First-principles data

MgPSe3 on BiOBr was studied in r2SCAN+rVV10, where its interfacial binding energy (E$_{b}$) equals 11.1 meV Å⁻², its interlayer distance equals 3.52 Å and its interfacial dipole equals 0.0306 eV.
Within r²SCAN, PdInSb (space group F$\bar{4}$3m, no. 216) is found to have a ΔH$_{f}$ of -0.4 eV per atom.
La3BiO6 (space group R-3) was studied in r²SCAN, where its percentage lattice strain Δa/a at 1% volume dilatation equals 0.30 and its Δc/c (%) per 1% ΔV/V equals 0.41.
InSiS$_{3}$ (space group P$\bar{3}$1m, no. 162) was studied in r2SCAN+rVV10, where its B/G equals 1.80, its compressional wave velocity equals 4.15 km s⁻¹, its sound velocity v$_{T}$ (shear mode) equals 2.35 km s⁻¹, its average elastic wave velocity v$_{m}$ equals 2.61 km s⁻¹, its T$_{Debye}$ equals 278 K and its minimum lattice thermal conductivity equals 0.63 W m⁻¹ K⁻¹.
ScCoPtAl (space group F-43m) was studied in r²SCAN, where its 3p-projected electron count per Al site in the occupied bands equals 2.6 and its mean energy of the filled aluminum 3p states measured from the Fermi level equals -3.40 eV.
Experiment gives Ba2BiFeS5 (Pnma) an ordered moment of 3.78 μB (for Fe, at a low temperature, by neutron diffraction, on a powder). Ba$_{2}$BiFeS$_{5}$ (space group Pnma, no. 62) was studied in BLYP, where its spin moment of iron equals 3.30 μB.
Within r2SCAN+rVV10, C14H14N2O2S (space group P-1) is found to have a sulfur electric field gradient (V$_{zz}$) of 15.5 ×10²¹ V/m², a (V$_{xx}$ − V$_{yy}$)/V$_{zz}$ at the S site of 0.40, a magnitude of e²qQ/h at the S site of 26.0 MHz and a highest NQR transition frequency for S of 13.3 MHz.
Within r2SCAN+rVV10, Y$_{4}$AgTe$_{3}$ (space group Cmmm, no. 65) (remark: metallic, and in good metals electrons carry most of the heat) is found to have a B/G of 2.36, a compressional wave velocity of 4.00 km s⁻¹, a sound velocity v$_{T}$ (shear mode) of 2.08 km s⁻¹, an average elastic wave velocity v$_{m}$ of 2.33 km s⁻¹, a T$_{Debye}$ of 227 K and a minimum lattice thermal conductivity of 0.49 W m⁻¹ K⁻¹.
Within r²SCAN, RhAu$_{2}$In$_{2}$Bi$_{2}$ (space group C2/m, no. 12) is found to have a rigidity modulus of 22.9 GPa, a Young's modulus of elasticity of 62.9 GPa, a Poisson's ratio σ of 0.37, a density of 11.3 g/cm^3, a bulk modulus of 81.9 GPa and a universal anisotropic index of 3.3.
Within r2SCAN+rVV10 with HSE06 band edges, a N$_{\mathrm{Se}}$ center in AlSiSe$_{3}$ (space group P$\bar{3}$1m, no. 162) is found to have an emission FWHM at 300 K for electron capture in charge state 0 of 0.36 eV.
A Na$_{\mathrm{Ba}}$ center in BaTm$_{2}$O$_{4}$ (space group Cmcm, no. 63) was studied in the study of a defect in HSE06 (with r2SCAN's lattice and size correction) (remark: 4f levels left out), where its E$_{C}$ − E$_{D}$ (HSE06) equals 3.47 eV, its acceptor transition level of the defect above the valence band maximum (HSE06) equals 0.97 eV and its distance of the deepest charge transition level from the closer band edge, calculated with HSE06 equals 0.97 eV.
Within r²SCAN, CoPSe (space group Pca2$_{1}$, no. 29) is found to have a 3d-projected electron count per Co site in the occupied bands of 7.9, an occupied Co 3d band centre relative to the VBM of -1.50 eV, a 3p-projected electron count per P site in the occupied bands of 3.4, an occupied P 3p band centre relative to the VBM of -3.48 eV, a 4p-projected electron count per Se site in the occupied bands of 4.3 and an occupied Se 4p band centre relative to the VBM of -3.83 eV.